Calculated properties

PBEsol+DMFT run on Pt3V (Pm-3m), uniaxial [001] strain of +3% finished: electronic specific heat coefficient C_el/T = 44.16 mJ/(mol K²)
PBEsol+DMFT run on HfMgPd2 (P4/mmm) finished: electronic specific heat coefficient C_el/T = 5.428 mJ/(mol K²)
PBEsol+DMFT run on GeNbPd (I4/mmm) finished: electronic specific heat coefficient C_el/T = 3.594 mJ/(mol K²)
PBEsol+DMFT run on C15 LaCo2 (Fd-3m) finished: electronic specific heat coefficient C_el/T = 19.704 mJ/(mol K²)
PBEsol+DMFT run on AgCo7 (P-6m2) finished: electronic specific heat coefficient C_el/T = 202.32 mJ/(mol K²)
PBEsol+DMFT run on delafossite CoO2Pd (R-3m) finished: electronic specific heat coefficient C_el/T = 1.396 mJ/(mol K²); vs observed: Sommerfeld coefficient 1.28 mJ/(mol K²)
PBEsol+DMFT run on RhNi (I41/amd) finished: electronic specific heat coefficient C_el/T = 10.708 mJ/(mol K²)
PBEsol+DMFT run on GaNiZr2 (P4/mmm) finished: electronic specific heat coefficient C_el/T = 10.544 mJ/(mol K²)
PBEsol+DMFT run on In3Ir2Mg3Ru (P-62m) finished: electronic specific heat coefficient C_el/T = 13.113 mJ/(mol K²)
PBEsol+DMFT run on Ca2CuF8 (C2/m), +1% (010) biaxial strain finished: electronic specific heat coefficient C_el/T = 42.41 mJ/(mol K²)
PBEsol+DMFT run on Ge6Nb2Ta (C222) finished: electronic specific heat coefficient C_el/T = 10.998 mJ/(mol K²)
PBEsol+DMFT run on Co4MoPt (F-43m), +3% biaxial strain parallel to (001), zero out-of-plane strain finished: electronic specific heat coefficient C_el/T = 59.574 mJ/(mol K²)
PBEsol+DMFT run on CrGe (P2_13) finished: electronic specific heat coefficient C_el/T = 19.934 mJ/(mol K²)
PBEsol+DMFT run on hcp Fe (P63/mmc) finished: electronic specific heat coefficient C_el/T = 4.277 mJ/(mol K²); vs observed: Fe (Im-3m): Sommerfeld coefficient 4.78 mJ/(mol K²)
PBEsol+DMFT run on Ta5Co (P4/mmm) finished: electronic specific heat coefficient C_el/T = 15.756 mJ/(mol K²)
PBEsol+DMFT run on Ta6VFe (Pmmm) finished: electronic specific heat coefficient C_el/T = 22.544 mJ/(mol K²)